Rb2TeBr6 (Fm-3m, 36 atoms per cell, X-ray diffraction) by measurement -> volume of the unit cell 1230 Å³
CaSc2S4 (Pnma, 28 atoms per cell, diffraction) by measurement -> volume of the unit cell 577.6 Å³
Cr3Ge (A15, Pm-3n, 8 atoms per cell) by measurement -> volume of the unit cell 99.25 Å³
TbFe2Ge2 (CeAl2Ga2 type, I4/mmm, 10 atoms per cell) by measurement -> volume of the unit cell 164.5 Å³